DFT results

[r2SCAN with HSE06 band edges] SrZn2(AsO4)2 (P21/c), Si on As's site, site 4e at 0.06 0.08 0.75 (remark: further charges may be stable): (0/1-) acceptor level above the valence band = 2.04 eV, (0/1-) acceptor level below the conduction band = 3.04 eV
[r2SCAN+rVV10] Sr4GeTe5 (I4, tetragonal): dE_g/dP = -67.1 meV/GPa, computed band gap volume deformation potential = 2.41 eV, computed direct band gap deformation potential ∂Eg,dir/∂ln V = 2.03 eV, inverse volume compressibility = 35.9 GPa
[HSE06] SrRu2O6 (P-31m): computed bandgap = 2.35 eV; vs measured: band gap 0.4 eV (single crystal, 10 K, Ru L3 RIXS)
[r2SCAN+rVV10] PbF2(111) (fluorite structure) with a Ru(0001) overlayer (remark: this method failed a lab check: a work of adhesion's change between two substrates): W_sep = 0.900 J/m2, work of adhesion (capped at twice the metal surface energy) = 0.902 J/m2, angle of contact = 136 degrees